First-principles data

formula & space group & system & functional & remark & theoretical band gap [eV] & expt. \\
\hline
ordered Sr₀.₅Ca₀.₅ZrO₃ & Imm2, #44 & same cell size and shape as SrCaTi₂O₆ & r²SCAN & - & 4.57 & - \\
CaMg₃₀ZnO₃₂ & P4/mmm, #123 & - & r²SCAN & - & 4.96 & - \\
Mg₃N₂ & P6₃/mmc, #194 & under biaxial strain of +2% in the (0001) plane & PBEsol+D3(BJ) & - & 1.30 & unstrained Mg3N2 (Ia-3): band gap 2.8 eV \\
Mg₂Ni₂Si₃ & C2/m, #12 & -1% strain applied along the [100] axis & PBEsol & - & 0.00 & - \\
IrSnTe₄ & C2/m, #12 & uniaxial strain ∥ [001]: +4.5%, transverse dimensions constant & HSE06 & - & 0.00 & - \\
LiVBr4 & P2/m & spins up-up-down & HSE06 & doubtful & 2.28 & - \\
SmSF & P4/nmm & - & HSE06 & 4f levels left out & 2.14 & band gap 2.53 eV (optical absorption edge) \\
ZrVSi & P-62m, #189 & - & r²SCAN & - & 0.00 & - \\